Crystal  Space group  Case  Functional  Result  lab value
orthorhombic Mg₂CdTeSe₂  Cmc2₁  -  DFT-r2SCAN  magnetic moment 0.0 μB per atom  -
monoclinic CdSbS₂Cl  C2/m  -  DFT-r2SCAN  bulk modulus 33 GPa  -
monoclinic SnGe₇B₂₄  Cm  -  r2SCAN with the gap of HSE06, with independent particles  highest principal refractive index at 1550 nm 3.44  -
orthorhombic BaMgS₂  Pmmn  -  r2SCAN+rVV10  electron effective mass 0.49 electron masses  -
Cu2O  Fd-3m  -  DFT-r2SCAN  volume 24 Å³ per atom  Cu2O (Pn-3m): volume 12.97 Å³/atom (diffraction)
LiAg2PS4  I-42m  -  DFT-r2SCAN  energy above hull 22 meV/atom; cohesive energy 3.33 eV/atom; density 3.73 g/cm³  -
monoclinic Rb₂CeAg₂Se₄  C2/m  -  r2SCAN+rVV10  bulk modulus 35 GPa  -
vacancy-ordered double perovskite Cs₂TeBr₆  -  r2SCAN+rVV10 optimized structure  PBEsol-1/2  calculated least direct gap 3.03 eV  -